DFT results

compound & symmetry & case & lab value & method & remark & result \\
\hline
MoS₂ containing 10^17 Nb atoms/cm³, grown at 700 °C and anion richness 0 (0 = anion-poor, 1 = anion-rich) & - & - & - & r²SCAN & - & log10 hole carrier concentration (cm-3) 16.86; acceptor ionisation energy 0.0980 eV; dopant chemical potential relative to saturation -0.852 eV \\
MgGeO₃ ilmenite & - & - & a = 4.938, c = 13.743 Å (diffraction), density 4.97 g/cm³ (ilmenite) & DFT (PBEsol) & - & unit-cell parameter a 4.962 angstrom; cell parameter along the c axis 13.76 angstrom; mass density 4.923 g cm⁻³; average distance from each atom to its closest neighbor 1.902 angstrom; distance from germanium to the closest atom in its first coordination shell 1.872 angstrom; d_max from Ge to its first coordination shell 1.959 angstrom \\
NaCl-type BaPo & - & - & - & r2SCAN meta-GGA & - & formation energy from the elements -1.88 eV atom⁻¹ \\
hexagonal KCr₄S₈ & P-6m2, no. 187 & - & - & DFT (PBEsol) & - & net spin moment 0.08 Bohr magnetons per atom \\
tetragonal SnGe₄Si & I-4m2, no. 119 & - & - & PET-OMAD-S (machine-learned potential) & without LO-TO splitting & highest-frequency Γ mode without LO–TO splitting 365 cm⁻¹ \\
trigonal GaBP₂ & P3m1, no. 156 & - & - & DFT-LDA & doubtful: it includes the strain energy of another functional's geometry & formation energy from the elements -0.17 eV atom⁻¹ \\
monoclinic CsAlSe₂ & C2/c, no. 15 & - & - & HSE06 hybrid DFT & - & theoretical direct band gap 3.79 eV \\
monoclinic RbTl₂BSe₃ & P2₁/c, no. 14 & - & - & r²SCAN+rVV10 & - & average volume per atom 28.6 Å3/atom \\
orthorhombic CsTiF₅ & Pnma, no. 62 & - & - & r2SCAN meta-GGA & - & mass density 3.66 g cm⁻³; energy above the lowest-energy combination of other phases -7 meV/atom; energy of cohesion 5.01 eV atom⁻¹ \\
orthorhombic Cu₅AuI₆ & C222, no. 21 & - & - & optB86b-vdW & - & mass density 6.51 g cm⁻³ \\
rhombohedral GeSi₉ & R3m, no. 160 & - & - & PET-MAD-S 1.6 (machine-learned potential) & - & C44 48.89 GPa \\
NbRuSi & F-43m & - & - & rev-vdW-DF2 & - & formation energy from the elements -0.27 eV atom⁻¹ \\
alpha-AgSbS2 & C2/c & - & - & r2SCAN meta-GGA & - & electronic dielectric permittivity εel (r2SCAN meta-GGA) 9.27 \\
γ-Si3N4 & Fd-3m & - & - & r2SCAN meta-GGA & - & minimum optical phonon frequency ω_min at the Γ point (imaginary modes negative) 318.8 cm⁻¹ \\
B2 RuAl & Pm-3m & -1.6% uniaxial strain along [110] & unstrained RuAl (Pm-3m): volume 13.39 Å³/atom (diffraction) & SevenNet-l3i5 (machine-learned potential) & - & average volume per atom 13.5 Å3/atom \\
rhombohedral NbB₂ & R-3m, no. 166 & - & NbB2 (P6/mmm): linear thermal expansion coefficient 8 10⁻⁶/K (300 to 1300 K) & PBEsol, quasi-harmonic to first order & - & mean linear thermal expansivity at 300 K calculated with the PBEsol functional 4.5 ×10⁻⁶ K⁻¹; DFT-PBEsol average linear TEC in the range 300–1000 K 6.1 ×10⁻⁶ K⁻¹; PBEsol Grüneisen parameter γ at 300 K 1.34 \\
L10 TiGa & P4/mmm, no. 123 & cell parameters taken from TiAl & - & DFT (PBEsol) & - & density of states within about 0.2 eV of the Fermi energy 0.735 states/eV per atom; mean Fermi speed 4.104 10⁵ m/s; maximum site-projected spin moment 0.000 Bohr magnetons \\
HfZr2N3 & I4/mmm & - & - & PET-OMAD-S (machine-learned potential) & - & G_VRH 144.1 GPa; Young's modulus (Voigt–Reuss–Hill average) 363.4 GPa; C11 432.7 GPa; C12 221.1 GPa; C13 108.9 GPa; C33 542.0 GPa \\
Na3Ag2Te2I & R-3m & - & - & r²SCAN+rVV10 & - & average volume per atom 27.8 Å3/atom \\
RbTi2OTe2 & P4/mmm & - & - & r²SCAN+rVV10 & - & maximum on-site magnetic moment 0.65 Bohr magnetons; net magnetization 0.00 T; unsigned degree of spin polarisation at EF 0.0 %; E(lowest non-FM order) − E(FM) -43 meV per magnetic atom \\
Zr2CN & P4/mmm & - & - & phonons alone in PBEsol, at 300 K & - & electron mean free path at 300 K 9.3 nm \\
Rb3KNa2P2 & P-3m1 & - & - & r²SCAN+rVV10 & - & average volume per atom 32.2 Å3/atom \\
antifluorite Rb2S & Fm-3m & - & - & PET-MAD-S 1.6+D3(BJ) (machine-learned potential) & - & orientation-averaged phonon thermal conductivity at 300 K 3.473 W/m-K; direction-averaged lattice contribution to the thermal conductivity at 300 K with every element isotopically pure 3.494 W/m-K \\
K5Co2Fe3O10 & P4 & - & - & r²SCAN+U & - & theoretical bandgap 1.96 eV \\